Simulation summary

Y₃NiAl₃Ge₂ [P6̄2m, No. 189]
functional: r2SCAN meta-GGA
B0: 93 GPa

1T-vanadium diselenide
functional: DFT (PBEsol)
B0: 37 GPa
measured: bulk modulus = 46.5 GPa (1T trigonal, 300 K, high-pressure powder x-ray diffraction)

C₂₀H₂₀S₂ [P1̄, No. 2]
functional: r2SCAN+rVV10
B0: 12 GPa

zinc-blende HgSe [F-43m]
functional: RPBE
B0: 36 GPa
measured: bulk modulus = 50 GPa (zincblende)

Pr₂Pd₄P₃ [I4̄m2, No. 119]
functional: r2SCAN meta-GGA
B0: 132 GPa

KNb₆Te₈ [P3̄, No. 147]
functional: r2SCAN+rVV10
B0: 72 GPa

ordered Hg₀.₂₅Cd₀.₇₅S [P4̄3m, No. 215]
functional: r2SCAN+rVV10
B0: 63 GPa

Ca₃CuIn₃Ge₂ [P6̄2m, No. 189]
functional: r2SCAN meta-GGA
B0: 57 GPa